First-principles data

Q: What does GGA-PBEsol give for AlB2-type YB2 (P6/mmm) (+1.5% biaxial strain in the (10-10) plane)?
A: The ρ(300 K) is 14 uOhm cm.
In the lab, unstrained YB2 (P6/mmm) shows a resistivity of 39 μΩ cm (298 K).

Q: What does GGA-PBEsol give for AuThGe (P3m1)?
A: The ρ(300 K) is 72 uOhm cm.

Task: estimate the r2SCAN meta-GGA result for cubic lanthanum dihydride (under 2.5 GPa).
Answer: ρ(300 K) 20 uOhm cm
In experiments on LaH2 (Fm-3m) at ambient pressure, the resistivity is 30 μΩ cm (295 K).

Q: What does GGA-PBEsol give for rock-salt YAs (Fm-3m) (remark: doubtful)?
A: The ρ(300 K) is 20 uOhm cm.

Task: estimate the GGA-PBEsol result for hexagonal rhenium diboride.
Answer: ρ(300 K) 6 uOhm cm

Task: estimate the r2SCAN meta-GGA result for Sn2AlLa (Cmcm).
Answer: ρ(300 K) 35 uOhm cm

Task: estimate the GGA-PBEsol result for ordered Nb0.75Ta0.25N (P-6m2).
Answer: ρ(300 K) 17 uOhm cm

Task: estimate the r2SCAN meta-GGA result for RhCaN (P42/mmc).
Answer: ρ(300 K) 12 uOhm cm

Q: What does GGA-PBEsol give for MoVTa2C2 (P3m1)?
A: The ρ(300 K) is 21 uOhm cm.

Task: estimate the GGA-PBEsol result for InAuPtSn (P3m1).
Answer: ρ(300 K) 10 uOhm cm

Task: estimate the GGA-PBEsol result for WNbMo2 (Fm-3m) (on the lattice of TaNbMo2).
Answer: ρ(300 K) 5 uOhm cm